Computed values

[r²SCAN] orthorhombic Ba3Pb2(BO3)3Cl (C222_1): C44 = 28.4 GPa, C55 = 31.6 GPa, C66 = 23.5 GPa
[r2SCAN+rVV10] MoS2/MoxW1−xSe2 (x = 0.75) heterobilayer: interface binding energy = 17.52 meV Å⁻², interface spacing = 3.481 angstrom, interface dipole = 0.024 eV
[r2SCAN+rVV10] monoclinic Sr5P8 (C2/m), temp. 300 K: κ_lat (a axis) = 2.8 W/(m K), b-axis lattice thermal conductivity = 2.8 W/(m K), κL along c = 2.9 W/(m K)
[r²SCAN] BaPt3Si (P4/nmm): bulk modulus K = 126 GPa
[r2SCAN+rVV10] trigonal Bi2SbTe3 (P-3m1): solar absorptance at zero transmittance = 37 %, T_vis of a 10 nm film = 6 %, spectral width of the indefinite-permittivity range = 0.00 eV, absorptive part ε2 of the interband dielectric function averaged from 800 to 2500 nm = 19
[r2SCAN with HSE06 band edges] Tb2Ti2O5S2 (I4/mmm, tetragonal), antisite terbium on the titanium sublattice (remark: 4f levels left out): E(0/-1) - E_VBM = 0.01 eV, E_CBM - E(0/-1) = 1.89 eV
[r²SCAN] monoclinic CaMgCu (P2_1/c): volume-normalised absorption cross-section of a small spherical particle in water over 400–700 nm = 33 μm²/μm³, volume-normalised absorption cross-section of a small spherical particle in water over 700–1350 nm = 3.1 μm²/μm³
[r²SCAN] PtAu2 (R-3m): Au–Au nearest-neighbor distance = 2.84 angstrom, Pt–Pt nearest-neighbor distance = 2.84 angstrom
[GGA-PBEsol] zircon-type LuVO4 (I41/amd): CBM effective mass = 1.09 m_0
[HSE] InGaZnO4 (P2/m), Ga on Zn's site next to N on O's site, an ordered alloy: E(+1/0) - E_VBM = 1.38 eV, E_CBM - E(+1/0) = 1.61 eV
[HSE12s] trigonal EuMn2Bi2 (P-3m1) (remark: not the ground state): min. optical phonon freq. at Γ (imag. as negative) = 50.37 1/cm
[r²SCAN] shandite Ni3Pb2S2: volume = 17.9 Å³/atom [measured: volume = 17.51 Å³/atom (diffraction)]